SrCu2GeSe4 (Ama2), Sb on Ge's site by r2SCAN with HSE06 band edges → (+/0) CTL above the VBM 0.74 eV, donor ionization energy (+/0) 0.96 eV, acceptor ionization energy (0/-) 1.15 eV, (0/-) CTL below the CBM 0.55 eV
zinc-blende ZnTe, aluminum–vacancy pair moving on the zinc sublattice, q = -1 by r²SCAN (remark: this method missed its lab check) → ΔEm for three-dimensional migration 1.51 eV
SrGaAlTe4 (P4/nbm) by the study of doping limits (r2SCAN+rVV10, against HSE06's band edges) → n-type doping limit below the conduction band minimum -0.16 eV, p-type doping limit above the VBM 0.22 eV
Cd3O2S (Cc), electrons by r2SCAN with spin–orbit coupling (remark: The undoped crystal's own electrons and holes change the coefficient by 10 μV/K or more up to 10¹⁸ per cm³ at 600 K and up to 10¹⁸ at 900 K, and the second set's often at heavier doping and lower temperature too. Those values hang on the gap, and on giving electrons and holes the same relaxation time. r2SCAN usually makes a gap too narrow. HSE06 gives these bands a gap of 1.14 eV) → S (300 K, doping 1e+18 cm⁻³) -198 μV/K, S (300 K, doping 1e+19 cm⁻³) -69 μV/K, S (300 K, doping 1e+20 cm⁻³) -24 μV/K
ScNi2Ag (P4/mmm) by r²SCAN → volume-normalised absorption cross-section of a small spherical particle in water over 400–700 nm 11 μm²/μm³, volume-normalised absorption cross-section of a small spherical particle in water over 700–1350 nm 2.3 μm²/μm³
CsAuF4 (P4/mmm) by r2SCAN+rVV10 (remark: doubtful: it includes the strain energy of another functional's geometry) → enthalpy of formation -1.84 eV/atom
Sc6CrSb2 (P-62m) by r²SCAN → wavelength of the dip in R(λ) 450 nm, reflectivity at the bottom of the spectral dip 38 %
Ca3SiO (Pnma), under biaxial strain of +0.5% in the (010) plane by HSE → atomic volume 21.1 Å³/atom; vs experimental value: unstrained Ca3SiO (Pnma): volume 20.98 Å³/atom (diffraction)